DFT results

Al3 N1 Sb2 (I-4m2, tetragonal) by PET-OMat-S (machine-learned potential) => atomic volume 21 Å³ per atom
Li3CoMoO5 (lithium cobalt molybdenum oxide) (P-1, triclinic) by r2SCAN+U => atomic volume 9 Å³ per atom
Y2RuSi2 (yttrium ruthenium silicide) (C2/m, monoclinic) by r2SCAN => atomic volume 20 Å³ per atom
CaCoOsSi2 (I-4m2) by r2SCAN => atomic volume 16 Å³ per atom
Ac1 S1 Te2 (Cmcm, orthorhombic) by r2SCAN+rVV10 => atomic volume 30 Å³ per atom
LN-type zinc tin trioxide by r2SCAN => atomic volume 11 Å³ per atom
rock-salt strontia (Fm-3m, cubic), +0.5% biaxial strain in the (111) plane by PBEsol+D3 => atomic volume 17 Å³ per atom [experimental value: unstrained SrO (Fm-3m): volume 17.18 Å³/atom (diffraction)]
I1 Sc1 Te1 (R3m, rhombohedral) by r2SCAN+rVV10 => atomic volume 34 Å³ per atom